Simulation summary

Crystal, Functional, Spin moment of Mn [μB], expt.
CuAu-I-type platinum manganese, r²SCAN+D4, 4.02, "ordered moment = 4.3 μB (powder, for Mn, 295 K, neutron diffraction)"